Simulation summary

crystal	space group	case	measured	theory	result
rhombohedral ordered Mg0.2Cd0.8S	R3m, #160	-	-	HSE06 hybrid DFT	computed least direct gap 2.39 eV; computed band gap with spin-orbit coupling 2.38 eV
Cs3FeI4BrF	Pc	-	-	r2SCAN+U	computed least direct gap 1.31 eV
triclinic Bi7 O18 Ta3	P1, #1	-	-	HSE06 hybrid DFT	computed least direct gap 3.89 eV; computed band gap with spin-orbit coupling 3.33 eV
orthorhombic LaScO3	Pnma, #62	at the r2SCAN geometry	band gap = 6.0 eV (onset of optical conductivity)	B3LYP	computed least direct gap 6.12 eV
monoclinic C14H19NO5S	P2_1, #4	-	-	r2SCAN+rVV10	computed least direct gap 4.79 eV
C4H4N6O2	P21/c	-	-	r2SCAN+rVV10	computed least direct gap 1.39 eV
Ca2InRh3O8	R3m	-	-	HSE06 hybrid DFT	computed least direct gap 2.07 eV; computed band gap with spin-orbit coupling 2.08 eV
AgMg3Cl8	C2/m	-	-	HSE06 hybrid DFT	computed least direct gap 1.44 eV